compound & space group & system & experimental value & method & result \\
\hline
bcc Mo & - & under 5 GPa & Mo (Im-3m) at ambient pressure: Grüneisen parameter 1.647 (derived from tabulated expansion, bulk modulus, density and specific heat), heat capacity 24.1 J/(mol K) (298.15 K, evaluated compilation), standard entropy 28.77 J/(mol K) (298 K); Mo (bcc, Im-3m) at ambient pressure: linear thermal expansion coefficient 5.2 10⁻⁶/K (295 K) & PBEsol & mean linear thermal expansion coefficient at 300 K 4.416 10⁻⁶/K; mean Grüneisen parameter at 300 K 1.542; heat capacity at constant pressure at 300 K 23.65 J/(mol K); entropy at 298.15 K 28.01 J/(mol K) \\
Li$_{2}$ZnSi & F$\bar{4}$3m & element: Zn & - & PBEsol, harmonic & ratio of the lowest phonon gap's upper edge to its lower (1 if there is no gap) by PBEsol 1.1; zero-point energy by PBEsol 49.1 meV per atom; vibrational entropy at 298 K by PBEsol 95.2 J/(mol K); mean frequency of Zn's vibrations by PBEsol 134 cm⁻¹; mean force constant of Zn by PBEsol 84 N/m; root-mean-square displacement of Zn along one axis at 0 K by PBEsol 0.0472 Å \\
NaTbTl$_{4}$Pb$_{2}$ & I4/mmm & - & - & PBEsol, quasi-harmonic to first order, at constant pressure, with the electrons' part, if any & heat capacity at constant pressure at 300 K by PBEsol 209.6 J/(mol K) \\
chalcopyrite CuGaTe2 & I-42d & - & linear thermal expansion coefficient 6.9 10⁻⁶/K (chalcopyrite, 300 K) & PBEsol & lowest optical phonon at the zone centre (negative if imaginary) 55.04 cm⁻¹; mean linear thermal expansion coefficient at 300 K 8.190 10⁻⁶/K; mean Grüneisen parameter at 300 K 0.926; heat capacity at constant pressure at 300 K 96.52 J/(mol K); entropy at 298.15 K 161.08 J/(mol K) \\
Cu$_{3}$AlRh$_{2}$O$_{6}$ & C2/m & - & - & PET-OMAD-S (machine-learned potential) & mean linear thermal expansion coefficient at 300 K 4.670 10⁻⁶/K; mean Grüneisen parameter at 300 K 0.826; heat capacity at constant pressure at 300 K 222.7 J/(mol K); entropy at 298.15 K 227.3 J/(mol K) \\
gamma-TiH & P42/mmc & element: Ti & - & PET-MAD, harmonic (on a structure that the potential relaxed and DFT didn't) & ratio of the lowest phonon gap's upper edge to its lower (1 if there is no gap) by a learned potential 3.26; zero-point energy by a learned potential 146.1 meV per atom; vibrational entropy at 298 K by a learned potential 26.2 J/(mol K); harmonic heat capacity at 298 K by a learned potential 24.2 J/(mol K); mean frequency of Ti's vibrations by a learned potential 231 cm⁻¹; root-mean-square displacement of Ti along one axis at 298 K by a learned potential 0.069 Å \\
NaLuS$_{2}$ & C2/m & - & - & PBEsol & mean linear thermal expansion coefficient at 300 K 16.72 10⁻⁶/K; mean Grüneisen parameter at 300 K 1.386; heat capacity at constant pressure at 300 K 94.92 J/(mol K); entropy at 298.15 K 127.16 J/(mol K) \\
ScNbGaC & P$\bar{6}$m2 & - & - & PBEsol, quasi-harmonic to first order, at constant pressure & heat capacity at constant pressure at 300 K by PBEsol 84.4 J/(mol K) \\
TiTaOs$_{2}$ & Fm$\bar{3}$m & - & - & PET-OMAD, quasi-harmonic to first order, at constant pressure (on a structure that the potential relaxed and DFT didn't) & heat capacity at constant pressure at 300 K by a learned potential 95.6 J/(mol K) \\
Nb$_{5}$Si$_{3}$ & I4/mcm & - & melting point 2440 °C & PET-MAD corrected by r2SCAN, by thermodynamic integration & heat of fusion by a potential corrected by DFT 360.8 kJ/mol; change of volume on melting by a potential corrected by DFT 7.2 %; melting point 2747 K \\
rock-salt SrTe & - & - & - & PET-OMAD-S (machine-learned potential) & mean linear thermal expansion coefficient at 300 K 14.03 10⁻⁶/K; mean Grüneisen parameter at 300 K 1.231; heat capacity at constant pressure at 300 K 49.70 J/(mol K); entropy at 298.15 K 92.14 J/(mol K) \\
Ba$_{2}$SrWO$_{6}$ & P2$_{1}$/c & - & Ba2SrWO6 (phase not stated): melting point 1400 °C & PET-MAD corrected by r2SCAN, by thermodynamic integration & melting point 1858 K; heat of fusion by a potential corrected by DFT 186 kJ/mol; change of volume on melting by a potential corrected by DFT 24.3 % \\